rutile GeO₂ by PET-OMAD-S (machine-learned potential) -> volume 9 A^3/atom; vs measured: volume = 9.21 Å³/atom (diffraction)
GaAl₂N₃ (gallium aluminum nitride) [P3m1, trigonal] by DFT (r2SCAN) -> volume 11 A^3/atom
zircon-type YAsO₄ [I4₁/amd, tetragonal] by DFT (r2SCAN) -> volume 13 A^3/atom; vs measured: volume = 12.40 Å³/atom (diffraction)
TiBeB (titanium beryllium boride) [Imma, orthorhombic] by r2SCAN+rVV10 -> volume 10 A^3/atom
Ba₃ZrSn₂O₉ (barium zirconium tin oxide) [P4/mmm, tetragonal] by SevenNet-0 (machine-learned potential) -> volume 15 A^3/atom
NaPrCl₄ (sodium praseodymium chloride) [P3, trigonal] by r2SCAN+rVV10 -> volume 23 A^3/atom
LaAlO3 [P-6m2] by PET-OMat-S (machine-learned potential) -> volume 17 A^3/atom; vs measured: LaAlO3 (Pm-3m): volume = 11.08 Å³/atom (diffraction)
TaTe₄ (tantalum telluride) [P4/mcc, tetragonal] by DFT (r2SCAN) -> volume 30 A^3/atom; vs measured: TaTe4 (P4cc): volume = 28.89 Å³/atom (diffraction)